{"compound": "V2In", "space_group": "I4/mmm", "method": "r2SCAN meta-GGA", "lowest q = 0 optical phonon frequency ν_opt (minus sign if imaginary) [cm-1]": 163.8, "average linear CTE at 300 K [ppm/K]": 8.562, "thermodynamic Grüneisen parameter γ_th at 300 K": 1.504, "heat capacity at 300 K under constant pressure [J/(mol K)]": 71.46, "entropy at 298.15 K [J/(mol K)]": 88.44}
{"compound": "HfYB4", "space_group": "Pmmm", "method": "r2SCAN meta-GGA", "lowest q = 0 optical phonon frequency ν_opt (minus sign if imaginary) [cm-1]": 177.7, "average linear CTE at 300 K [ppm/K]": 5.663, "thermodynamic Grüneisen parameter γ_th at 300 K": 1.360, "heat capacity at 300 K under constant pressure [J/(mol K)]": 102.96, "entropy at 298.15 K [J/(mol K)]": 87.48}
{"compound": "W2IrPt", "space_group": "Cmmm", "method": "DFT (PBEsol)", "lowest q = 0 optical phonon frequency ν_opt (minus sign if imaginary) [cm-1]": 82.74, "average linear CTE at 300 K [ppm/K]": 6.533, "thermodynamic Grüneisen parameter γ_th at 300 K": 2.511, "heat capacity at 300 K under constant pressure [J/(mol K)]": 99.04, "entropy at 298.15 K [J/(mol K)]": 147.24}
{"compound": "hafnium oxide (HfO2)", "space_group": "P42/nmc", "system": "P = 7.5 GPa", "experiment": "HfO2 (P21/c) at ambient pressure: heat capacity 60.3 J/(mol K) (298.15 K, evaluated compilation); HfO2 (phase not stated) at ambient pressure: linear thermal expansion coefficient 6.5 10⁻⁶/K (298 to 573 K, typical insulator ceramic), linear thermal expansion coefficient 6.45 10⁻⁶/K (293 to 1973 K), linear thermal expansion coefficient 5.8 10⁻⁶/K (293 to 1273 K)", "method": "PET-OMAD-S (machine-learned potential)", "lowest q = 0 optical phonon frequency ν_opt (minus sign if imaginary) [cm-1]": 113.0, "average linear CTE at 300 K [ppm/K]": 9.677, "basal-plane linear expansion coefficient α_⊥ at 300 K [ppm/K]": 8.298, "linear thermal expansivity along c at 300 K [ppm/K]": 12.43, "thermodynamic Grüneisen parameter γ_th at 300 K": 2.285, "heat capacity at 300 K under constant pressure [J/(mol K)]": 57.27}
{"compound": "RuCo2Al3", "space_group": "P4/mmm", "method": "PET-OMAD-S (machine-learned potential)", "lowest q = 0 optical phonon frequency ν_opt (minus sign if imaginary) [cm-1]": 144.8, "average linear CTE at 300 K [ppm/K]": 8.943, "thermodynamic Grüneisen parameter γ_th at 300 K": 1.658, "heat capacity at 300 K under constant pressure [J/(mol K)]": 132.12, "entropy at 298.15 K [J/(mol K)]": 134.28}
{"compound": "CdInAsS", "space_group": "R3m", "method": "r2SCAN meta-GGA", "lowest q = 0 optical phonon frequency ν_opt (minus sign if imaginary) [cm-1]": 42.77, "average linear CTE at 300 K [ppm/K]": 5.914, "thermodynamic Grüneisen parameter γ_th at 300 K": 0.721, "heat capacity at 300 K under constant pressure [J/(mol K)]": 94.36, "entropy at 298.15 K [J/(mol K)]": 148.72}
{"compound": "barium triselenide (BaSe3)", "space_group": "Cmcm", "method": "PET-OMAD-S (machine-learned potential)", "lowest q = 0 optical phonon frequency ν_opt (minus sign if imaginary) [cm-1]": 41.92, "average linear CTE at 300 K [ppm/K]": 13.96, "thermodynamic Grüneisen parameter γ_th at 300 K": 0.672, "heat capacity at 300 K under constant pressure [J/(mol K)]": 97.40, "entropy at 298.15 K [J/(mol K)]": 184.52}
{"compound": "Ti2N2O", "space_group": "I4/mmm", "method": "r2SCAN meta-GGA", "lowest q = 0 optical phonon frequency ν_opt (minus sign if imaginary) [cm-1]": 207.2, "heat capacity at 300 K under constant pressure [J/(mol K)]": 88.10, "entropy at 298.15 K [J/(mol K)]": 78.70}
{"compound": "MgCd2STe2", "space_group": "Cm", "method": "r2SCAN meta-GGA", "lowest q = 0 optical phonon frequency ν_opt (minus sign if imaginary) [cm-1]": 41.43, "average linear CTE at 300 K [ppm/K]": 5.128, "thermodynamic Grüneisen parameter γ_th at 300 K": 0.547, "heat capacity at 300 K under constant pressure [J/(mol K)]": 142.32, "entropy at 298.15 K [J/(mol K)]": 244.80}
{"compound": "indium niobate (InNbO4)", "space_group": "Cmcm", "method": "PET-OMAD-S (machine-learned potential)", "lowest q = 0 optical phonon frequency ν_opt (minus sign if imaginary) [cm-1]": 100.7, "average linear CTE at 300 K [ppm/K]": 1.125, "thermodynamic Grüneisen parameter γ_th at 300 K": 0.098, "heat capacity at 300 K under constant pressure [J/(mol K)]": 115.02, "entropy at 298.15 K [J/(mol K)]": 126.66}
{"compound": "tellurium (Te)", "space_group": "P3121", "system": "P = 2 GPa", "experiment": "Te (A8, P3121) at ambient pressure: heat capacity 25.7 J/(mol K); Te (P3121) at ambient pressure: linear thermal expansion coefficient 16.7 10⁻⁶/K (273 to 373 K), Grüneisen parameter 0.92 (298 K); Te (trigonal, P3121) at ambient pressure: standard entropy 49.7 J/(mol K) (298 K)", "method": "DFT (PBEsol)", "lowest q = 0 optical phonon frequency ν_opt (minus sign if imaginary) [cm-1]": 79.73, "average linear CTE at 300 K [ppm/K]": 9.636, "thermodynamic Grüneisen parameter γ_th at 300 K": 1.016, "heat capacity at 300 K under constant pressure [J/(mol K)]": 24.71, "entropy at 298.15 K [J/(mol K)]": 47.76}
{"compound": "InAlO3", "space_group": "P63/mmc", "method": "DFT (PBEsol)", "lowest q = 0 optical phonon frequency ν_opt (minus sign if imaginary) [cm-1]": 91.03, "average linear CTE at 300 K [ppm/K]": 5.405, "basal-plane linear expansion coefficient α_⊥ at 300 K [ppm/K]": 6.782, "linear thermal expansivity along c at 300 K [ppm/K]": 2.653, "thermodynamic Grüneisen parameter γ_th at 300 K": 1.154, "heat capacity at 300 K under constant pressure [J/(mol K)]": 91.70}
{"compound": "ordered MgS0.2Se0.8", "space_group": "Immm", "method": "DFT (PBEsol)", "lowest q = 0 optical phonon frequency ν_opt (minus sign if imaginary) [cm-1]": 88.31, "average linear CTE at 300 K [ppm/K]": 16.52, "thermodynamic Grüneisen parameter γ_th at 300 K": 1.689, "heat capacity at 300 K under constant pressure [J/(mol K)]": 47.88, "entropy at 298.15 K [J/(mol K)]": 64.16, "average high-frequency dielectric constant": 6.399}
{"compound": "ordered Hf0.5Ti0.5B2", "space_group": "P6/mmm", "method": "DFT (PBEsol)", "lowest q = 0 optical phonon frequency ν_opt (minus sign if imaginary) [cm-1]": 228.7, "average linear CTE at 300 K [ppm/K]": 4.695, "basal-plane linear expansion coefficient α_⊥ at 300 K [ppm/K]": 3.774, "linear thermal expansivity along c at 300 K [ppm/K]": 6.538, "thermodynamic Grüneisen parameter γ_th at 300 K": 1.320, "heat capacity at 300 K under constant pressure [J/(mol K)]": 46.17}
{"compound": "Ir2Pt", "space_group": "Immm", "method": "DFT (PBEsol)", "lowest q = 0 optical phonon frequency ν_opt (minus sign if imaginary) [cm-1]": 111.7, "average linear CTE at 300 K [ppm/K]": 6.789, "thermodynamic Grüneisen parameter γ_th at 300 K": 2.517, "heat capacity at 300 K under constant pressure [J/(mol K)]": 75.63, "entropy at 298.15 K [J/(mol K)]": 111.27}
{"compound": "MgCuSi", "space_group": "P4/nmm", "method": "r2SCAN meta-GGA", "lowest q = 0 optical phonon frequency ν_opt (minus sign if imaginary) [cm-1]": 131.8, "average linear CTE at 300 K [ppm/K]": 14.68, "thermodynamic Grüneisen parameter γ_th at 300 K": 1.638, "heat capacity at 300 K under constant pressure [J/(mol K)]": 70.20, "entropy at 298.15 K [J/(mol K)]": 83.58}